DFT-LDA run on full-Heusler SnNi₂V finished: volume = 12.9 Å^3/atom [lab value: volume = 13.74 Å³/atom (diffraction)]
r2SCAN meta-GGA run on Li₂GeSSe₂ in Imm2 finished: volume = 22.3 Å^3/atom
SG4 run on InZnSr₄ in P4/mmm finished: volume = 37.5 Å^3/atom
r2SCAN meta-GGA run on Cd₈Ag₅ in I4̄3m finished: volume = 19.3 Å^3/atom [lab value: volume = 19.00 Å³/atom (diffraction)]